* NbPt8 [I4/mmm]: MACE-MPA-0 (machine-learned potential) (remark: without LO-TO splitting) highest optical phonon frequency at Γ 184 cm-1
* Mg2CdZnO4 [I-42m]: HSE06 hybrid DFT (remark: without LO-TO splitting) highest optical phonon frequency at Γ 535 cm-1
* PbZnF6 [R-3]: r2SCAN meta-GGA (remark: without LO-TO splitting) highest optical phonon frequency at Γ 544 cm-1
* Sn2Si3Ge3 [Pm], +1% uniaxial strain along [001]: r2SCAN meta-GGA (remark: without LO-TO splitting) highest optical phonon frequency at Γ 391 cm-1
* Ba3Sc4O9 [R-3], (11-20) biaxial strain, ε = +4.5%: r2SCAN meta-GGA (remark: without LO-TO splitting) highest optical phonon frequency at Γ 665 cm-1
* LiH [Fm-3m]: PET-MAD, harmonic, on a structure that the potential relaxed and DFT didn't (remark: without LO-TO splitting) highest optical phonon frequency at Γ 605 cm-1 [experiment: highest zone-centre phonon = 590.4 cm⁻¹ (zone-centre TO phonon)]
* Bi2MgTiO6 [R3]: r2SCAN meta-GGA (remark: without LO-TO splitting) highest optical phonon frequency at Γ 705 cm-1
* BaNi2Ti2O7 [I4/mmm]: SevenNet-0 (machine-learned potential) (remark: not the ground state; without LO-TO splitting) highest optical phonon frequency at Γ 571 cm-1
* In2SnSi3O11 [P1]: MACE-MPA-0+D3(BJ) (machine-learned potential) (remark: without LO-TO splitting) highest optical phonon frequency at Γ 1093 cm-1
* AsSeCl [P3m1], +3% equibiaxial strain in (0001), other strain components zero: vdW-DF-C09 (remark: without LO-TO splitting) highest optical phonon frequency at Γ 266 cm-1
* Ba4In2Te2S5 [P4/mbm]: r2SCAN+rVV10 (remark: without LO-TO splitting) highest optical phonon frequency at Γ 357 cm-1
* C16H6S6 [C2/c], at 3 GPa: r2SCAN+D3(BJ) (remark: without LO-TO splitting) highest optical phonon frequency at Γ 3271 cm-1
* Hf2InAl [I-4m2]: DFT (PBEsol) (remark: without LO-TO splitting) highest optical phonon frequency at Γ 270 cm-1
* MgP2O6 [P-31m]: MACE-MPA-0 (machine-learned potential) (remark: without LO-TO splitting) highest optical phonon frequency at Γ 924 cm-1
* Zr4InGa [C2/m]: HSE06 hybrid DFT (remark: without LO-TO splitting) highest optical phonon frequency at Γ 221 cm-1
* InB4N5 [Imm2]: DFT (PBEsol) (remark: without LO-TO splitting) highest optical phonon frequency at Γ 1114 cm-1
* RbCsS [P4/nmm]: SevenNet-0+D3(BJ) (machine-learned potential) (remark: without LO-TO splitting) highest optical phonon frequency at Γ 182 cm-1
* HfVF6 [Fm-3m], on the lattice of HfNbF6: DFT (PBEsol) (remark: without LO-TO splitting) highest optical phonon frequency at Γ 578 cm-1
* HfTaNi4Si4 [Cmmm], at 5 GPa: DFT (PBEsol) (remark: without LO-TO splitting) highest optical phonon frequency at Γ 568 cm-1
* CaSn4Te5 [I4/mmm]: r2SCAN+rVV10 (remark: has imaginary modes; without LO-TO splitting) highest optical phonon frequency at Γ 170 cm-1
* TaSbO4 [Pnna]: r2SCAN meta-GGA (remark: has imaginary modes; without LO-TO splitting) highest optical phonon frequency at Γ 939 cm-1
* Sb2AsBi [I-42d]: SevenNet-0 (machine-learned potential) (remark: without LO-TO splitting) highest optical phonon frequency at Γ 112 cm-1
* KYSSe [R3m]: DFT (PBEsol) (remark: without LO-TO splitting) highest optical phonon frequency at Γ 255 cm-1
* Ba3V2O7 [I4/mmm]: r2SCAN+U (remark: has imaginary modes; without LO-TO splitting) highest optical phonon frequency at Γ 652 cm-1
* HfCo2Ga [Fm-3m], -2% uniaxial deformation along [111]: r2SCAN meta-GGA (remark: without LO-TO splitting) highest optical phonon frequency at Γ 237 cm-1
* YAu2Ge2 [I4/mmm], on the lattice of YPd2Ge2: r2SCAN meta-GGA (remark: without LO-TO splitting) highest optical phonon frequency at Γ 341 cm-1
* BiCrWO6 [P42nm]: r2SCAN+U (remark: without LO-TO splitting) highest optical phonon frequency at Γ 820 cm-1
* indium antimonide, +3.6% strain along the [110] axis, no transverse cell relaxation: DFT (PBEsol) (remark: without LO-TO splitting) highest optical phonon frequency at Γ 169 cm-1 [experiment: unstrained InSb (zinc blende, F-43m): highest zone-centre phonon = 180 cm⁻¹ (Raman spectroscopy)]
* C8H28F6N2O4V2 [P-1], at 1 GPa: PET-OMat-S+D3(BJ) (machine-learned potential) (remark: without LO-TO splitting) highest optical phonon frequency at Γ 3163 cm-1
* Al7Te10 [R32]: r2SCAN+rVV10 (remark: without LO-TO splitting) highest optical phonon frequency at Γ 399 cm-1
* zinc-blende aluminum nitride, (001) biaxial strain, ε = -3%: r2SCAN meta-GGA (remark: without LO-TO splitting) highest optical phonon frequency at Γ 717 cm-1 [experiment: AlN (F-43m): highest zone-centre phonon = 646 cm⁻¹ (film, infrared spectroscopic ellipsometry)]
* CuPdF4 [P21/c]: r2SCAN+rVV10 (remark: without LO-TO splitting) highest optical phonon frequency at Γ 564 cm-1